{"compound": "LiScS2", "space_group": "R-3m", "method": "GW (G0W0 from PBE)", "calculated E_gap [eV]": 2.9}
{"compound": "Cr2V3Se6", "space_group": "R-3", "method": "r²SCAN", "calculated E_gap [eV]": 0.7}
{"compound": "SnTl2As2S6", "space_group": "P-3", "method": "r2SCAN+rVV10", "calculated E_gap [eV]": 1.3, "expt.": "optical gap = 1.68 eV (at an unstated temperature, by diffuse reflectance)"}
{"compound": "hcp Mg", "space_group": "P63/mmc", "method": "r²SCAN", "calculated E_gap [eV]": 0.0, "expt.": "band gap = 0 eV (hex, a metal, no gap)"}
{"compound": "2H-SiC", "space_group": "P63mc", "system": "under 5 GPa pressure", "method": "GGA-PBEsol", "calculated E_gap [eV]": 2.1, "expt.": "SiC (2H, P63mc) at ambient pressure: band gap = 3.33 eV"}
{"compound": "HgBr2", "space_group": "Cmc21", "method": "HSE", "calculated E_gap [eV]": 3.2, "expt.": "band gap = 3.6 eV"}
{"compound": "KTaB2O6", "space_group": "Cc", "method": "HSE", "calculated E_gap [eV]": 5.3}
{"compound": "NiCo7", "space_group": "Im-3m", "method": "r²SCAN", "calculated E_gap [eV]": 0.0}